Computed values

Ge2As2Te5 (P-3m1) was studied in r²SCAN+D4, where its atomic volume equals 27 Å^3/atom.
Experiment gives Ga (Cmcm) a volume of 18.68 Å³/atom (257 K, diffraction). Within PET-MAD-S 1.6 (machine-learned potential), Ga (Cmcm) is found to have an atomic volume of 18 Å^3/atom.
Experiment gives unstrained HgTe (F-43m) a volume of 33.85 Å³/atom (diffraction). Within optB88-vdW, cinnabar mercury telluride (-1% biaxial strain parallel to (112̄0)) is found to have an atomic volume of 32 Å^3/atom.
Within r2SCAN, FeRuIr3 (C2/m) is found to have an atomic volume of 14 Å^3/atom.
Ru₃SrBa₂O₉ (No. 166) (pressure: 1.5 GPa) was studied in r2SCAN, where its atomic volume equals 13 Å^3/atom.
Y5Te4S (I4/mmm) was studied in r²SCAN+rVV10, where its atomic volume equals 27 Å^3/atom.
CuCoLa₄ (No. 11) was studied in r2SCAN, where its atomic volume equals 29 Å^3/atom.
Within PBEsol+D3, ZnCaAs (No. 12) is found to have an atomic volume of 21 Å^3/atom.